Formula & Space group & Case & Method & Result & observed \\
\hline
monoclinic LaMgO6SrTa & Pc & hydrogen interstitial defect (H_i), under the most favorable growth conditions for the defect & r2SCAN with HSE06 band edges & formation energy for E_F in the middle of the band gap 1.24 eV & - \\
cubic Sr3LaP3 (strontium lanthanum phosphide) & P213 & - & r2SCAN + SOC & undoped electrical conductivity over relaxation time at 900 K 0.00087 ×10¹⁸ per Ω m s & - \\
tetragonal As5GeSc8 & I-4 & lutetium atom occupying a scandium lattice site (Lu_Sc) (site 2 of 2), 1 out of 16 & PET-MAD-S 1.6 (machine-learned potential) & energy of substitution 0.07 eV & - \\
SrCl2(110) (Fm-3m)/K2PtCl6(110) (Fm-3m) interface & - & - & r2SCAN+rVV10 with HSE06 band edges & valence-band edge of the film above that of the substrate 0.97 eV; conduction-band edge of the film above that of the substrate 4.69 eV & - \\
Ta(110) (Im-3m) with a Nb4AlC3(0001) (P63/mmc) overlayer & - & - & r2SCAN+rVV10 & work of separation per unit area 5.21 J/m²; shortest distance across the interface 2.88 Å; contact potential difference (CPD) -0.38 eV & - \\
Ba8Pd3P & R-3m & - & r2SCAN+rVV10 & V_zz(P) 0.88 ×10²¹ V/m²; P-site field-gradient asymmetry parameter 0.00 & - \\
Sr2RuGa3 & P63/mmc & - & DFT (r2SCAN) & average imaginary part of the interband relative permittivity (800–2500 nm) 28 & - \\
cubic Ag3VO4 (silver orthovanadate) & P-43m & - & DFT-PBEsol & atomic volume 14.8 Å³ per atom & Ag3VO4 (C2/c): volume = 14.55 Å³/atom (153 K, diffraction) \\
monoclinic Tl2Cd3Cl8 (thallium cadmium chloride) & C2/m & - & r2SCAN+rVV10 & hole mass 8° off the a-axis 1.1 m0; effective mass of holes in the b direction 2.1 m0; effective mass of holes at 8° to the ab-plane normal 4.2 m0 & - \\
Y2ScAlO & P4/mmm & - & DFT (r2SCAN) & C11 175 GPa; C12 31.4 GPa; C13 64.0 GPa; C33 178 GPa; C44 66.7 GPa; C66 45.9 GPa & - \\
monoclinic O7Pb2Te2 & Cm & - & DFT (r2SCAN) & Te 5p orbital occupancy per atom 1.6; occupied Te 5p band center relative to the valence band maximum -4.58 eV; O 2p orbital occupancy per atom 5.0; occupied O 2p band center relative to the valence band maximum -2.56 eV & - \\
hexagonal ScAl3 (scandium trialuminide) & P63/mmc & - & DFT (r2SCAN) & real dielectric function ε_1(633 nm) 3.0; ε″(633 nm) 30 & - \\
CrVO4-type indium vanadate & - & shear strain of +0.75% between the [010] and [001] directions & hybrid DFT (HSE06) & calculated band gap 4.83 eV & - \\
monoclinic Bi2Mg8Te5 (bismuth magnesium telluride) & C2 & (421) slab & r2SCAN+rVV10 & γ_surf 0.49 J/m² & - \\
tetragonal Y5Cu2Au intermetallic & I4/mcm & - & DFT (r2SCAN) & net magnetization 0.19 μ_B/atom & - \\
rhombohedral AgVO3 (silver metavanadate) & R-3 & - & DFT (r2SCAN) & energy above the hull (EAH) 24 meV atom⁻¹; energy of cohesion 5.04 eV per atom; density ρ 5.79 g/cm³ & AgVO3 (orthorhombic): density = 5200 kg/m³ \\